formula & space group & method & result & expt. \\
\hline
Mn2P4O13 & P2_1/c, #14 & r2SCAN+U & n-type DOS effective mass 12 m_0; conduction band effective density of states N_c at 300 K 1e+21 cm⁻³; ΔE to next CB (same spin) 0.00 eV; hole density-of-states effective mass 15 m_0; N_v at 300 K 1.5e+21 cm⁻³; splitting between the top valence band and the next same-spin band 0.00 eV & - \\
TcMg2CaN4 & Pmn2_1, #31 & DFT (r2SCAN) & n-type DOS effective mass 4.9 m_0; conduction band effective density of states N_c at 300 K 2.7e+20 cm⁻³; ΔE to next CB (same spin) 0.00 eV; hole effective mass 5.3 m_0; hole density-of-states effective mass 9.7 m_0; N_v at 300 K 7.6e+20 cm⁻³ & - \\
MoCrBiNaO8 & I-4, #82 & DFT (r2SCAN) & n-type DOS effective mass 6.3 m_0; conduction band effective density of states N_c at 300 K 3.9e+20 cm⁻³; splitting between the lowest and second-lowest conduction bands 0.54 eV; hole effective mass 4.4 m_0; hole density-of-states effective mass 8.5 m_0; N_v at 300 K 6.2e+20 cm⁻³ & - \\
MgAgAs-type NiLuSb & - & DFT (r2SCAN) & n-type DOS effective mass 2.6 m_0; conduction band effective density of states N_c at 300 K 1e+20 cm⁻³; splitting between the lowest and second-lowest conduction bands 1.69 eV; hole effective mass 0.30 m_0; hole density-of-states effective mass 0.93 m_0; N_v at 300 K 2.3e+19 cm⁻³ & hole mass 1.2 m_e (300 K, density-of-states mass) \\
Na2MoO2F4·H2O & P212121 & r2SCAN+rVV10 & n-type DOS effective mass 25 m_0; conduction band effective density of states N_c at 300 K 3.1e+21 cm⁻³; splitting between the lowest and second-lowest conduction bands 0.00 eV; hole effective mass 19 m_0; in-plane hole effective mass 15 m_0; hole density-of-states effective mass 14 m_0 & - \\
nickel arsenate (Ni3(AsO4)2) & P-1, #2 & r2SCAN+U & n-type DOS effective mass 0.41 m_0; conduction band effective density of states N_c at 300 K 6.5e+18 cm⁻³; ΔE to next CB (same spin) 0.55 eV; hole effective mass 8.3 m_0; hole density-of-states effective mass 9.9 m_0; N_v at 300 K 7.8e+20 cm⁻³ & - \\
KMoO2F3 & Imma & DFT (r2SCAN) & n-type DOS effective mass 7.0 m_0; conduction band effective density of states N_c at 300 K 4.6e+20 cm⁻³; splitting between the lowest and second-lowest conduction bands 0.06 eV; hole effective mass 4.6 m_0; hole density-of-states effective mass 11 m_0; N_v at 300 K 9.4e+20 cm⁻³ & - \\
RuMg2H4 & Cmcm, #63 & DFT (r2SCAN) & n-type DOS effective mass 1.4 m_0; conduction band effective density of states N_c at 300 K 4.1e+19 cm⁻³; splitting between the lowest and second-lowest conduction bands 0.00 eV; hole effective mass 0.53 m_0; hole density-of-states effective mass 0.62 m_0; N_v at 300 K 1.2e+19 cm⁻³ & - \\
Na2CdPtO4 & P2/m & DFT (r2SCAN) & n-type DOS effective mass 1.1 m_0; conduction band effective density of states N_c at 300 K 2.8e+19 cm⁻³; splitting between the lowest and second-lowest conduction bands 1.30 eV; hole effective mass 1.5 m_0; hole density-of-states effective mass 3.1 m_0; N_v at 300 K 1.4e+20 cm⁻³ & - \\
BeLiRbTe2 & I-4m2, #119 & r2SCAN+rVV10 & n-type DOS effective mass 0.43 m_0; conduction band effective density of states N_c at 300 K 7e+18 cm⁻³; splitting between the lowest and second-lowest conduction bands 0.57 eV; hole effective mass 0.77 m_0; hole density-of-states effective mass 4.7 m_0; N_v at 300 K 2.6e+20 cm⁻³ & - \\
V2TiK3O8 & C2/m, #12 & r2SCAN+U & n-type DOS effective mass 1.6 m_0; conduction band effective density of states N_c at 300 K 5.2e+19 cm⁻³; ΔE to next CB (same spin) 0.22 eV; hole effective mass 6.0 m_0; hole density-of-states effective mass 4.5 m_0; N_v at 300 K 2.4e+20 cm⁻³ & - \\
NaEu(C2O4)(SO3)·3H2O & P-1, #2 & r2SCAN+rVV10 & n-type DOS effective mass 8.4 m_0; conduction band effective density of states N_c at 300 K 6.1e+20 cm⁻³; ΔE to next CB (same spin) 0.00 eV; spin splitting between the conduction band edges 3.27 eV; hole density-of-states effective mass 11 m_0; N_v at 300 K 9.4e+20 cm⁻³ & - \\
Cs2NaAl3F12 & R-3m & DFT (r2SCAN) & n-type DOS effective mass 0.50 m_0; conduction band effective density of states N_c at 300 K 8.8e+18 cm⁻³; splitting between the lowest and second-lowest conduction bands 1.70 eV; hole effective mass 16 m_0; hole density-of-states effective mass 25 m_0; N_v at 300 K 3.2e+21 cm⁻³ & - \\
YGa2BO6 & C2/c & DFT (r2SCAN) & n-type DOS effective mass 0.47 m_0; conduction band effective density of states N_c at 300 K 8.1e+18 cm⁻³; splitting between the lowest and second-lowest conduction bands 1.57 eV; hole effective mass 2.7 m_0; hole density-of-states effective mass 3.0 m_0; N_v at 300 K 1.3e+20 cm⁻³ & - \\
SnPdNa2F8 & P-1, #2 & DFT (r2SCAN) & n-type DOS effective mass 9.0 m_0; conduction band effective density of states N_c at 300 K 6.8e+20 cm⁻³; splitting between the lowest and second-lowest conduction bands 1.63 eV; hole effective mass 15 m_0; hole density-of-states effective mass 12 m_0; N_v at 300 K 1.1e+21 cm⁻³ & - \\
CsRbTcI6 & P312 & r2SCAN+rVV10 & n-type DOS effective mass 11 m_0; conduction band effective density of states N_c at 300 K 8.7e+20 cm⁻³; ΔE to next CB (same spin) 0.00 eV; hole effective mass 29 m_0; hole density-of-states effective mass 17 m_0; N_v at 300 K 1.8e+21 cm⁻³ & - \\
MgHfIrAl & F-43m & DFT (r2SCAN) & n-type DOS effective mass 2.7 m_0; conduction band effective density of states N_c at 300 K 1.1e+20 cm⁻³; splitting between the lowest and second-lowest conduction bands 0.60 eV; hole effective mass 0.83 m_0; hole density-of-states effective mass 3.6 m_0; N_v at 300 K 1.7e+20 cm⁻³ & - \\
Au2BaF12 & P-43m, #215 & DFT (r2SCAN) & n-type DOS effective mass 5.7 m_0; conduction band effective density of states N_c at 300 K 3.4e+20 cm⁻³; splitting between the lowest and second-lowest conduction bands 0.00 eV; hole density-of-states effective mass 37 m_0; N_v at 300 K 5.5e+21 cm⁻³; ΔE(VB1–VB2) 0.00 eV & - \\
Si2C3H6Cl4 & P-1, #2 & r2SCAN+rVV10 & n-type DOS effective mass 2.3 m_0; conduction band effective density of states N_c at 300 K 8.8e+19 cm⁻³; splitting between the lowest and second-lowest conduction bands 0.13 eV; hole effective mass 3.9 m_0; hole density-of-states effective mass 4.8 m_0; N_v at 300 K 2.7e+20 cm⁻³ & - \\
CaUNbO6 & P-31c & r2SCAN+U & n-type DOS effective mass 11 m_0; conduction band effective density of states N_c at 300 K 9e+20 cm⁻³; ΔE to next CB (same spin) 0.00 eV; spin splitting between the conduction band edges 0.24 eV; hole density-of-states effective mass 27 m_0; N_v at 300 K 3.6e+21 cm⁻³ & - \\
C22H36MnN6O12 & P-1, #2 & r2SCAN+rVV10 & n-type DOS effective mass 4.4 m_0; conduction band effective density of states N_c at 300 K 2.3e+20 cm⁻³; ΔE to next CB (same spin) 0.24 eV; spin splitting between the conduction band edges 0.02 eV; hole effective mass 31 m_0; hole density-of-states effective mass 8.7 m_0 & - \\
Cr2CoSe4 & Fd-3m, #227 & DFT (r2SCAN) & n-type DOS effective mass 5.1 m_0; conduction band effective density of states N_c at 300 K 2.9e+20 cm⁻³; ΔE to next CB (same spin) 0.00 eV; spin splitting between the conduction band edges 0.60 eV; hole effective mass 0.55 m_0; hole density-of-states effective mass 0.86 m_0 & - \\
V2TaTiO6 & P1, #1 & r2SCAN+U & n-type DOS effective mass 5.8 m_0; conduction band effective density of states N_c at 300 K 3.5e+20 cm⁻³; ΔE to next CB (same spin) 0.05 eV; hole effective mass 5.5 m_0; hole density-of-states effective mass 7.2 m_0; N_v at 300 K 4.8e+20 cm⁻³ & - \\
Ru3Ti2As2 & R3m, #160 & DFT (r2SCAN) & n-type DOS effective mass 2.1 m_0; conduction band effective density of states N_c at 300 K 7.4e+19 cm⁻³; splitting between the lowest and second-lowest conduction bands 0.35 eV; hole effective mass 0.45 m_0; hole density-of-states effective mass 0.86 m_0; N_v at 300 K 2e+19 cm⁻³ & - \\